Computed values

Within r2SCAN, ZrRuPt2 [P4/mmm] is found to have a Zr-4d N(EF) per eV per Zr atom of 0.23, a Ru-4d N(EF) per eV per Ru atom of 1.07 and a Pt-5d N(EF) per eV per Pt atom of 0.45. Within HSE06, the iron titanium ruthenium oxide FeTiRuO₆ [P3̄1c] is found to have a max. abs. magnetic moment per Fe atom (within atomic spheres) of 4.05 μ_B and a max. abs. magnetic moment per Ru atom (within atomic spheres) of 1.55 μ_B. Within r2SCAN, a neutral Zr-on-Pd antisite in ZrPdIn5 [P4/mmm] (28-atom cell) is found to have a DOS within ~0.4 eV of EF of 0.457 states/eV per atom. Within PBEsol, Si2Ge3 [R3m] (at 4.5 GPa) is found to have a V/N of 20.5 Å³ per atom. Within r²SCAN+rVV10, 68.5SiO₂·22.8SrO·8.7K₂O glass (remark: a learned potential made the glass; this method failed its lab check; its conductivities tend to be low) is found to have an AF thermal conductivity at room temperature of 0.642 W/mK and a coefficient of thermal diffusivity at room temperature of 0.357 mm²/s. Within r²SCAN+rVV10, the francium thorium iodide Fr₂ThI₆ [Fm3̄m] is found to have an energy separation ΔE to the next valence band of 0.00 eV. Within r²SCAN+rVV10, C₈H₂₀NiO₈ [P1̄] is found to have an E above hull of 55 meV atom⁻¹, a cohesive energy of the solid of 4.35 eV per atom and a crystal density of 1.75 g/cm^3. The (011) face of Y-Co-Cu compound Y₂Co₂Cu [Immm] (a half-occupied layer of Cu termination above Co) was studied in r2SCAN, where its surface energy γ equals 1.40 J m⁻². ScO(OH) [I4/m] was studied in r²SCAN+rVV10, where its bulk modulus equals 86 GPa. In the lab, ScO(OH) (Pnma) shows a bulk modulus of 101 GPa (powder, in situ X-ray diffraction to 4.12 GPa). Within r2SCAN, CaAuSb [P63/mmc] is found to have a principal EFG component Vzz at the Ca site of 0.25 ×10²¹ V/m², a calcium electric field gradient (EFG) asymmetry parameter of 0.00, an abs(CQ) for Ca of 0.247 MHz, a highest NQR transition frequency for Ca of 0.053 MHz, a principal EFG component Vzz at the Sb site of -21.8 ×10²¹ V/m² and an antimony electric field gradient (EFG) asymmetry parameter of 0.00. Co on the Ru site in ruthenium nickel boride Ru₂NiB₂ [P4/mbm] (1 in 16) was studied in r2SCAN, where its DOS within ~0.4 eV of EF equals 0.646 states/eV per atom. Within r²SCAN+U with spin–orbit coupling, positive charge carriers (holes) in lithium nickel oxide Li₂NiO₂ [Immm] is found to have a peak thermoelectric power factor per relaxation time at room temperature of 22 ×10¹⁰ W/(m K² s), a peak thermoelectric power factor per relaxation time at 600 K of 47 ×10¹⁰ W/(m K² s) and a peak thermoelectric power factor per relaxation time at 900 K of 59 ×10¹⁰ W/(m K² s). Within HSE06, Mg3Cu2In [P4/mmm] is found to have a ΔHf of -0.11 eV per atom. Within r2SCAN, the Ba-Au-In compound Ba₄AuIn₂ [I4/mmm] is found to have a total ms (with SOC) of 0.60 μB per formula unit. Within r2SCAN, the barium copper indium fluoride BaCuInF₇ [C2/c] is found to have an rms displacement u_rms of In along [100] at T = 298 K of 0.081 Å, a r.m.s. amplitude of vibration of indium parallel to the b axis at 298 K of 0.084 Å, a 298 K rms displacement ⟨u_c²⟩^(1/2) of indium atoms of 0.094 Å, an rms displacement u_rms of F along [100] at T = 298 K of 0.126 Å, a r.m.s. amplitude of vibration of fluorine parallel to the b axis at 298 K of 0.126 Å and a 298 K rms displacement ⟨u_c²⟩^(1/2) of fluorine atoms of 0.127 Å. Within PBEsol, the Sr-Tl compound SrTl [Pm3̄m] (on the lattice of SrCd) (remark: without LO-TO splitting) is found to have a highest Γ-point phonon frequency of 98 cm-1. Within r2SCAN, the lithium calcium nitride LiCaN [Pnma] (at 300 K) is found to have a cubic force at classical thermal amplitudes (% of harmonic) of 16, a percent 4-phonon contribution to τ⁻¹ of heat-carrying phonons of 3 and a coherences' conductivity κC as a percentage of total lattice thermal conductivity of 5. Within r2SCAN, Sr₂HIO₆ [P1] is found to have an electron density-of-states effective mass of 0.63 m0, an effective DOS Nc (T = 300 K) of 1.3e+19 cm⁻³, an energy distance from the lowest conduction band to the next of 3.35 eV, an effective hole mass of 5.4 m0, a hole density-of-states effective mass of 10 m0 and a valence band effective density of states Nv at room temperature of 8.4e+20 cm⁻³. Within r2SCAN, a crystalline CdRh/a-HfO₂ gate stack (remark: a learned potential made the glass) is found to have a Φm of the separated electrode of 4.482 eV and an unrelaxed Wad of 1.043 J m⁻². Nb2Ni2Sn [P42/mnm] was studied in r2SCAN, where its ΔHf equals -0.26 eV per atom. Within HSE06, C on Si's site next to a vacancy of Si in 4H-SiC [P63mc] (remark: C_Si–v_Si(+1) can rearrange into a lower defect; C_Si–v_Si can rearrange into a lower defect; v_Si can rearrange into a lower defect) is found to have a pair binding energy (energy cost of separating the pair) for p-type limit, EF = Ev of 0.81 eV. R-3m PtTe(0001) on F-43m GaAs(110), fit 3 was studied in r²SCAN+rVV10, where its d_min (film–substrate) equals 3.25 Å and its interfacial dipole shift equals 0.0511 eV. Within Eliashberg theory (on r²SCAN's linear response, with PBEsol's spin-orbit correction), the tungsten silicide W₂Si [I4/mcm] (spin-orbit: if heavy) is found to have a clean-limit coherence length (r2SCAN, with any SOC correction) of 173 nm, a relative width of the superconducting gap distribution on the Fermi surface in r2SCAN, with any spin-orbit coupling correction of 41 % and a twice the first moment of the Eliashberg function α²F(ω) of 270.1 meV². Within r²SCAN with spin–orbit coupling, positive charge carriers (holes) in Ba₄SbPO [I4mm] (remark: The undoped crystal's own electrons and holes change the coefficient by 10 μV/K or more up to 10¹⁸ per cm³ at 900 K, and the second set's often at heavier doping and lower temperature too. Those values hang on the gap, and on giving electrons and holes the same relaxation time. r2SCAN usually makes a gap too narrow. HSE06 gives these bands a gap of 1.07 eV) is found to have a max. power factor/τ (Seebeck magnitude ≥ 100 μV/K, T = 300 K) of 3.0 ×10¹⁰ W/(m K² s) and a max. power factor/τ (Seebeck magnitude ≥ 100 μV/K, T = 600 K) of 9.1 ×10¹⁰ W/(m K² s). PtTeCl2 [P-1] was studied in r²SCAN+rVV10, where its electron effective mass along an axis tilted 24 degrees from [111̄] equals 0.30 m0, its electron effective mass along an axis tilted 27 degrees from [11̄0] equals 0.94 m0 and its electron effective mass at 11° from the c axis equals 2.1 m0. the lithium bismuth indium oxide LiBiInO₄ [Imma] was studied in r2SCAN, where its N(EF) including spin-orbit coupling equals 0.27 per eV per atom. Within r2SCAN, the americium zirconium fluoride AmZrF₆ [Cmme] is found to have a saturation magnetization of 0.73 T. the ruthenium oxide RuO₂ [P4₂/mnm] was studied in r2SCAN, where its lightness (L*) equals 66, its CIE a* equals 7, its colour coordinate b* equals 19 and its metric chroma C*ab equals 21. the rubidium lanthanum cadmium sulfide RbLaCdS₃ [Cmcm] was studied in r²SCAN+rVV10, where its minimum cadmium–sulfur bond distance d_min equals 2.49 Å, its minimum lanthanum–sulfur bond distance d_min equals 2.90 Å and its minimum rubidium–sulfur bond distance d_min equals 3.36 Å. Positive charge carriers (holes) in silver indium zirconium sulfide AgInZrS₄ [Imma] was studied in r²SCAN with spin–orbit coupling (remark: The undoped crystal's own electrons and holes change the coefficient by 10 μV/K or more up to 10¹⁸ per cm³ at 900 K, and the second set's often at heavier doping and lower temperature too. Those values hang on the gap, and on giving electrons and holes the same relaxation time. r2SCAN usually makes a gap too narrow. HSE06 gives these bands a gap of 1.45 eV), where its absolute Seebeck coefficient S(T = 300 K) at doping level N = 1e+18 cm⁻³ equals 596 μV/K, its absolute Seebeck coefficient S(T = 300 K) at doping level N = 1e+19 cm⁻³ equals 403 μV/K, its absolute Seebeck coefficient S(T = 300 K) at doping level N = 1e+20 cm⁻³ equals 237 μV/K and its absolute Seebeck coefficient S(T = 300 K) at doping level N = 1e+21 cm⁻³ equals 97 μV/K. MnCo4Ga3 [Pmmm] was studied in PBEsol, where its ρa(300 K) equals 16 micro-ohm cm, its b-axis resistivity at room temperature equals 19 micro-ohm cm and its electrical resistivity along the c axis at room temperature equals 26 micro-ohm cm. The (10-10) surface of KNaThF6 [P-3] (ending in half a plane of Na over F) was studied in r2SCAN, where its displacement of surface sodium atoms away from the middle of the slab equals -0.19 Å.